Rb2WBr2Cl4 [I4/mmm] was studied in DFT-HSE06, where its largest sphere-integrated W moment magnitude equals 1.21 μ_B.
LaYMg4 [F-43m] was studied in DFT-r2SCAN, where its mean atoms-in-molecules (AIM) basin volume for La equals 31.3 Å^3, its mean atoms-in-molecules (AIM) basin volume for Y equals 24.5 Å^3 and its mean atoms-in-molecules (AIM) basin volume for Mg equals 26.8 Å^3.
Within M06-HF, AgCuIn$_2$Te$_4$ [I$\bar{4}$2m] is found to have a calculated E$_g$^dir of 5.563 eV and a 50th-percentile optical transition energy of 9.608 eV.
Within EAM (force field), Mg$_2$Ti$_3$ [R$\bar{3}$m] (-0.8% biaxial strain in the (0001) plane) (remark: without LO-TO splitting) is found to have a highest Γ-point phonon frequency of 329 cm⁻¹.
Bi$_2$MgPd$_2$Ti [I$\bar{4}$2d] was studied in DFT-r2SCAN, where its cell volume per atom equals 21.6 Å³ per atom.
In2Sn5 [R-3m] was studied in DFT-r2SCAN, where its n(Sn 5p) per atom summed over filled states equals 2.3 and its normalized first moment of the occupied Sn 5p projected density of states about E$_F$ equals -3.20 eV.
Within DFT-r2SCAN, Br$_2$Cl$_2$MgRb$_2$ [I4/mmm] is found to have a lowest ω$_{opt}$(Γ) (< 0 if imaginary) of 49.91 cm⁻¹, an average ε$_∞$ of 2.657, a polarization-averaged long-wavelength refractive index of 1.630 and a double refraction (n$_e$ − n$_o$) of 0.006.
AsFrH$_2$O$_4$ [Fdd2] was studied in DFT-r2SCAN, where its b-axis hole mass m$_h$,b equals 7.2 m_0, its hole effective mass along [001] equals 9.9 m_0 and its hole effective mass along the a axis equals 21 m_0.
Within Boltzmann equation in r2SCAN, GeMg$_2$O$_4$ [Fd$\bar{3}$m] is found to have a relative coherence contribution to the lattice thermal conductivity at room temperature (BTE, r2SCAN) of 2.01 %, a lattice thermal conductivity anisotropy ratio κ$_{max}$/κ$_{min}$ at room temperature (BTE, r2SCAN) of 1.00, a lattice thermal conductivity along the least conductive direction at room temperature (BTE, r2SCAN) of 34.27 W m⁻¹ K⁻¹, an average relative linewidth ⟨Γ/ω⟩ at room temperature from the r2SCAN phonon Boltzmann equation of 0.76 % and an average lattice thermal conductivity at room temperature (r2SCAN) of 34.27 W m⁻¹ K⁻¹.
Within DFT-r2SCAN, CrRh [P4/mmm] is found to have a lowest ω$_{opt}$(Γ) (< 0 if imaginary) of 159.7 cm⁻¹.
lacunar spinel GaS$_8$V$_4$ [F$\bar{4}$3m] was studied in optB88-vdW, where its cell parameter a equals 9.719 Å. Experimentally, it has a = 9.665 Å (295 K, synchrotron powder X-ray diffraction).
Within PET-OMat-S (machine-learned potential), AlAsGa$_3$Sb$_3$ [P3m1] is found to have a Voigt–Reuss–Hill shear modulus of 28.47 GPa, an E$_{VRH}$ of 71.08 GPa, a ν (Hill average) of 0.248, a Vickers hardness predicted by an empirical model of 4.299 GPa, a speed of sound (longitudinal, polycrystalline) of 4.161 km/s and a transverse elastic wave velocity in the polycrystal of 2.408 km/s.
Nb2Pd9Ga [P4/mmm] was studied in DFT-r2SCAN, where its unscreened Drude ħω_p equals 2.86 eV, its minimum Drude plasma frequency over polarization directions equals 2.45 eV, its first (lowest) plasmon energy equals 20.99 eV, its total solar absorptance of an opaque surface equals 39 %, its daylight transmittance of a 10 nm film equals 11 % and its bandwidth of hyperbolic dispersion equals 0.00 eV.
Hf$_2$SSe$_5$Sn [Cm] (+1% uniaxial strain along [010]) was studied in PET-OMat-S+D3(BJ) (machine-learned potential) (remark: without LO-TO splitting), where its highest Γ-point phonon frequency equals 288 cm⁻¹.
Within r2SCAN+rVV10 with HSE06 band edges, 1L BiOBr/IrO$_2$(110) (remark: the sheet didn't stay whole; this method failed a lab check: a barrier's change between two contacts, against spectra) is found to have a p-type SBH of 3.11 eV.
Cr$_3$MgO$_{24}$S$_6$ [P1] was studied in r2SCAN+U, where its mean atoms-in-molecules (AIM) basin volume for Mg equals 5.3 Å^3, its mean atoms-in-molecules (AIM) basin volume for Cr equals 7.5 Å^3, its mean atoms-in-molecules (AIM) basin volume for S equals 3.5 Å^3 and its mean atoms-in-molecules (AIM) basin volume for O equals 15.4 Å^3.
MnIr(101) grown on BeO(10$\bar{1}$0) was studied in r2SCAN+rVV10, where its shortest nearest-neighbor distance across the interface equals 2.00 Å and its interface dipole equals 0.84 eV.
Pd$_6$SiSn$_2$ [P$\bar{6}$2m] was studied in DFT-r2SCAN, where its cell volume per atom equals 16.1 Å³ per atom.
Within r2SCAN+rVV10, TlAmBr3 [Cmcm] is found to have an Am-projected spin moment magnitude from a calculation with spin-orbit coupling of 6.41 μ_B and a total m$_s$ (with SOC) of 6.86 μB per formula unit.
Within r2SCAN+SOC, a neutral Pb monovacancy (site 1 of 2) in Mg$_2$Pb$_2$S$_5$Sn [R3m] (30-atom cell, from the pure elements) (remark: doubtful: it includes the strain energy of another functional's geometry) is found to have a ΔE$_f$ of 0.53 eV.
CuAlSe$_2$(110) on a ZnSnP$_2$(110) substrate was studied in r2SCAN+rVV10 (remark: not checked against measurements), where its VBO (film relative to the substrate) equals 0.06 eV and its CBO (film relative to the substrate) equals 0.29 eV.
Ir$_6$RhTi$_5$ [Immm] was studied in DFT-r2SCAN, where its DOS at the Fermi level (SOC included) equals 0.47 per eV per atom and its spin-orbit-corrected cohesive energy E$_{coh}$ equals 6.46 eV/atom.
Cs$_4$F$_{10}$Hg$_3$ [I4/mmm] was studied in DFT-r2SCAN, where its energy above the convex hull equals 0.0 meV atom⁻¹, its cohesive energy E$_c$ equals 3.05 eV/atom, its density ρ equals 6.31 g/cc and its formation energy per atom including spin-orbit coupling equals -2.279 eV/atom.
Within DFT-PBEsol, As$_2$BGa [P$\bar{4}$m2] is found to have a lowest ω$_{opt}$(Γ) (< 0 if imaginary) of 107.8 cm⁻¹, an isotropic average of the lattice thermal conductivity tensor at room temperature of 52.32 W m⁻¹ K⁻¹, a lattice contribution to the thermal conductivity normal to the c axis at room temperature of 56.19 W m⁻¹ K⁻¹ and an average κ$_L$ at room temperature (isotopically pure) of 55.14 W m⁻¹ K⁻¹.